First-principles data

r²SCAN+U run on RuCo3Tl2F12 (C2/m) finished: average volume per atom = 16.3 Å^3/atom
r2SCAN run on NbTbBa2O6 (I4/m) finished: average volume per atom = 15.2 Å^3/atom; vs measured: volume = 15.19 Å³/atom (diffraction)
r2SCAN run on ZnMg2SrGe (I4mm) finished: ρ × λ (worst axis) = 23.5 ×10⁻¹⁶ Ω m²
HSE06 run on ordered Ge0.3125Si0.6875 (P1), boron dopant on a germanium site (B_Ge), 1a position with (x, y, z) = (0, 0, 0) finished: charge-state transition level (0/-) referenced to the VBM = 0.03 eV, charge-state transition level (0/-) under the CBM = 1.05 eV
r2SCAN run on Ga2Ta2C (P63/mmc), (10-11) surface plane finished: surface formation energy = 1.89 J/m^2
r2SCAN run on InMg5 (P-62m) finished: average volume per atom = 22.5 Å^3/atom
HSE06 run on BeCd2O3 (Cmc21), chlorine dopant on an oxygen site (Cl_O), Wyckoff 8b, (x, y, z) = (0.14, 0.19, 0.55) (remark: further charges may be stable) finished: charge-state transition level (+/0) referenced to the VBM = 2.12 eV, charge-state transition level (+/0) under the CBM = 0.03 eV
GLLB-SC run on MgB2GeN4 (I-42m), P = 16 GPa finished: calculated band-gap energy = 5.48 eV